{"formula": "Na2In2Se3S", "sg": "Cm", "xc": "PET-OMAD-S (machine-learned potential)", "G_VRH [GPa]": 24.56, "E_Hill [GPa]": 61.57, "ω_max(Γ) of the simulation cell [cm⁻¹]": 237.6, "ΔE_mix vs. R-3m NaInS2 and R-3m NaInSe2 [meV/atom]": 5.903, "Poisson's ratio from the Hill-averaged bulk and shear moduli": 0.254, "longitudinal wave velocity of the polycrystalline aggregate [km/s]": 3.895}
{"formula": "CsBiSe2", "sg": "R-3m", "xc": "PBEsol", "G_VRH [GPa]": 19.16, "E_Hill [GPa]": 48.61, "elastic tensor component C11 [GPa]": 60.20, "elastic tensor component C12 [GPa]": 16.78, "elastic tensor component C13 [GPa]": 24.77}
{"formula": "WC-type molybdenum monocarbide", "xc": "PET-OMAD-S (machine-learned potential)", "G_VRH [GPa]": 212.2, "E_Hill [GPa]": 522.5, "elastic tensor component C11 [GPa]": 560.5, "elastic tensor component C12 [GPa]": 168.4, "elastic tensor component C13 [GPa]": 181.0, "elastic tensor component C33 [GPa]": 760.9}
{"formula": "CsCl-type cesium iodide", "sg": "#221", "experiment": "shear modulus 7.2 GPa, Young's modulus 18 GPa (cubic, 293 K, polycrystal average from single-crystal data), C11 24.5 GPa (CsCl type, single crystal, 298 K), C12 7.93 GPa (single crystal, 4.2 K), C44 6.28 GPa (single crystal, 300 K), Poisson's ratio 0.258 (CsCl type, 298 K, Hill average of measured single-crystal constants, ultrasonic pulse)", "xc": "LDA", "G_VRH [GPa]": 10.10, "E_Hill [GPa]": 25.29, "elastic tensor component C11 [GPa]": 29.73, "elastic tensor component C12 [GPa]": 10.62, "elastic tensor component C44 [GPa]": 10.48, "Poisson's ratio from the Hill-averaged bulk and shear moduli": 0.252}